We ran r²SCAN on Ca2Pd4CuGa3 (P-4m2) and found that its hull distance is 44 meV atom⁻¹, its cohesion energy is 3.98 eV atom⁻¹, its electronic DOS g(E_F) is 0.36 per eV per atom, its bare electronic specific heat coefficient γ is 8.5 mJ/(mol K²) and its mass density is 7.08 g/cm^3.
We ran PBEsol+DMFT on Sc4IrCoPt2 (R-3m) (in the Sc4IrCoNi2 lattice) and found that its Sommerfeld parameter γ is 17.552 mJ/(mol K²).
We ran PBEsol+DMFT on CaTaNbFe3 (I4/mmm) (on the lattice of CaTaNbRu3) and found that its Sommerfeld parameter γ is 17.790 mJ/(mol K²).
When CaAl12O19 (hibonite, P63/mmc) is measured, the standard entropy is 388.91 J/(mol K) (298 K). We ran r²SCAN on CaAl12O19 (P63mc) and found that its phonon contribution to the entropy (T = 50 K) is 10 J/(mol K), its phonon contribution to the entropy (T = 100 K) is 58 J/(mol K), its phonon contribution to the entropy (T = 200 K) is 211 J/(mol K), its phonon contribution to the entropy (T = 298 K) is 387 J/(mol K), its phonon contribution to the entropy (T = 600 K) is 822 J/(mol K) and its phonon contribution to the entropy (T = 1000 K) is 1197 J/(mol K).
When NbNi5Pd3 (Imm2) (in the NbPd3Au5 lattice) is calculated with PBEsol+DMFT, the Sommerfeld parameter γ is 110.25 mJ/(mol K²).
We ran PBEsol+DMFT on Ti3In(0 0 1) surface (Pmmn) (10.5 Å thin film) and found that its Sommerfeld parameter γ is 12.352 mJ/(mol K²).
We ran PBEsol+DMFT on Sr2Cu3O5 (Cmmm) and found that its Sommerfeld parameter γ is 10.69 mJ/(mol K²).
When NbVPd4 (C2/m) is calculated with r²SCAN, the hull distance is 14 meV atom⁻¹, the cohesion energy is 4.95 eV atom⁻¹, the electronic DOS g(E_F) is 0.51 per eV per atom, the bare electronic specific heat coefficient γ is 7.14 mJ/(mol K²) and the mass density is 10.46 g/cm^3.
We ran r²SCAN on Ta5S8 (P63/mmc) and found that its constant-volume heat capacity at 50 K is 53 J/(mol K), its constant-volume heat capacity at 100 K is 138 J/(mol K), its constant-volume heat capacity at 200 K is 244 J/(mol K), its constant-volume heat capacity at 298 K is 283 J/(mol K), its constant-volume heat capacity at 600 K is 313 J/(mol K) and its constant-volume heat capacity at 1000 K is 320 J/(mol K).
We ran PBEsol+DMFT on MgNbCo2 (P4/mmm) and found that its Sommerfeld parameter γ is 15.684 mJ/(mol K²).
We ran PBEsol+DMFT on HfMoSi3C5 (P3m1) and found that its Sommerfeld parameter γ is 6.76 mJ/(mol K²).
When CuAu12Al6 (R-3) is calculated with r²SCAN, the hull distance is 82 meV atom⁻¹, the cohesion energy is 3.73 eV atom⁻¹, the electronic DOS g(E_F) is 0.36 per eV per atom, the bare electronic specific heat coefficient γ is 16.0 mJ/(mol K²), the mass density is 13.3 g/cm^3 and the formation energy E_f calculated with spin–orbit coupling (SOC) is -0.243 eV atom⁻¹.
When Ir3RuO8 (Immm) (+2% axial strain in the [100] direction) is calculated with PBEsol+DMFT, the Sommerfeld parameter γ is 18.31 mJ/(mol K²).
When MgSO4 (Cmcm) at ambient pressure is measured, the linear thermal expansion coefficient is 12.5 10⁻⁶/K (300 K, neutron powder diffraction). When MgSO4 (Pnma) at ambient pressure is measured, the standard entropy is 91.62 J/(mol K) (298.15 K, critical compilation of calorimetric data). When MgSO4 (phase not stated) at ambient pressure is measured, the heat capacity is 23.06 cal/(mol K) (298 K). We ran GGA-PBEsol on alpha-anhydrous magnesium sulfate (MgSO4) (P = 7.5 GPa) and found that its lowest Γ-point phonon frequency excluding acoustic modes (imaginary reported as negative) is 150.5 cm⁻¹, its mean linear thermal expansivity at 300 K is 8.452 ppm/K, its Grüneisen parameter at 300 K is 1.005, its heat capacity at constant pressure (300 K) is 93.90 J/(mol K) and its absolute entropy at 298.15 K is 82.20 J/(mol K).
We ran r²SCAN on SrMg6Cu2 (P4/mmm) and found that its hull distance is 72 meV atom⁻¹, its cohesion energy is 2.23 eV atom⁻¹, its electronic DOS g(E_F) is 0.44 per eV per atom, its bare electronic specific heat coefficient γ is 9.36 mJ/(mol K²) and its mass density is 2.99 g/cm^3.
When VSnTeS2Se (Cm) is calculated with PBEsol+DMFT, the Sommerfeld parameter γ is 34.122 mJ/(mol K²).